Cs2MgHgF6 (space group Fm-3m) | DFT-HSE06 | computed electronic band gap 5.0 eV
WNb3 (space group Pmmm), Re(Nb) defect (site 2 of 3), in-plane biaxial strain of -0.8%, (100) orientation (pseudocubic {110}), 1-in-24 substitution | DFT-r2SCAN | near-Fermi-level density of states (DOS, window half-width ≈ 0.4 eV) 0.890 states/eV per atom
ScCrFeSi2 (space group P4_2/mmc) | DFT-r2SCAN | ρ 4.70 g/cm^3 | energy above the convex hull of competing phases 38 meV/atom | energy of cohesion 4.78 eV per atom | Fermi-level density of states 0.41 per eV per atom
LuOCl (space group P4/nmm) | optB86b-vdW | mean atomic volume 16 Å³ per atom
Ba2Mn2PdSb4 (space group P4mm) | DFT-r2SCAN | highest magnetic moment on any atom 4.21 μ_B | μ_0M 0.00 T | Fermi-level spin polarization magnitude 0.0 % | FM stabilisation energy against the most favourable competing order -234.5 meV per magnetic atom
mercurous iodide (space group I4/mmm) | r²SCAN+D4 | enthalpy of formation -0.3 eV per atom; vs measured: formation enthalpy = -28.88 kcal/mol for Hg2I2 (298 K)
NaVWO6 (space group P1) | DFT-r2SCAN | ρ 5.42 g/cm^3 | energy above the convex hull of competing phases 58 meV/atom | energy of cohesion 5.78 eV per atom
CuHg3Te2I3 (space group P1) | r²SCAN+rVV10 | ρ 6.90 g/cm^3 | energy above the convex hull of competing phases 31 meV/atom | energy of cohesion 1.98 eV per atom
Th3HgN (space group Pm-3m) | DFT-r2SCAN | shear modulus of elasticity 46 GPa | Young's modulus E 119 GPa
AcIn3 (space group P6_3/mmc) | DFT-r2SCAN | enthalpy of formation -0.6 eV per atom
CoVO3 (space group P-1), transition: Néel | r²SCAN+U fit to orders, mean field | mean-field Néel temperature T_N from energy mapping 178 K
LuHfN2 (space group R-3m) | DFT-r2SCAN | smallest principal value of ħω_p 6.64 eV | solar absorptance α_s (flat surface) 25 % | plasmonic FOM (−Re ε/Im ε) at 633 nm 5.11 | 633 nm reflectivity 87 % | daylight transmittance at a film thickness of 10 nm 87 % | difference in reflectivity between polarization directions at a wavelength of 633 nm 4 points
lithium (space group Im-3m), (001)-plane biaxial strain: -1.5% | WC | near-Fermi-level density of states (DOS, window half-width ≈ 0.2 eV) 0.476 states/eV per atom | average electron speed at the Fermi level 8.429 10⁵ m/s | unscreened plasma energy averaged over polarisation directions 6.758 eV | in-plane Drude plasma frequency 6.777 eV | ħω_p,c 6.722 eV | mean ρ_0 × λ over crystal directions 9.381 10⁻¹⁶ Ω m²; vs measured: unstrained Li (Im-3m): plasma energy = 6.4 eV (Drude fit to optical data), plasma energy = 6.4 eV (by fitting optical data)
LiCuO2 (space group C2/m) | r²SCAN+rVV10 | enthalpy of formation -1.3 eV per atom
NaCu2Se2 (space group P4_2/m) | r²SCAN+rVV10 | ρ 4.81 g/cm^3 | energy of cohesion 3.46 eV per atom | Fermi-level density of states 0.281 per eV per atom
Zr2NbCu (space group P4/mmm) | DFT-r2SCAN | enthalpy of formation 0.0 eV per atom